First-principles data

lawrencite (FeCl2) (space group R-3m) by MS2 -> spin moment at the Fe site 3.51 Bohr magnetons [experiment: ordered moment 4.4 μB (hexagonal, for Fe, neutron diffraction)]
Fe3P (space group I-4) by DFT (r2SCAN) -> spin moment at the Fe site 2.66 Bohr magnetons [experiment: ordered moment 1.25 μB (for Fe, neutron diffraction)]
tetragonal As2 Fe2 Sr1 (space group I4/mmm, no. 139) by optB86b-vdW -> spin moment at the Fe site 1.65 Bohr magnetons [experiment: ordered moment 0.94 μB (for Fe)]
hexagonal Ba1 Fe12 O19 (space group P6₃/mmc, no. 194) by DFT-LDA -> spin moment at the Fe site 2.88 Bohr magnetons, spin moment at the O site 0.07 Bohr magnetons [experiment: ordered moment 4.27 μB (single crystal, for Fe, 4 K, single-crystal neutron diffraction)]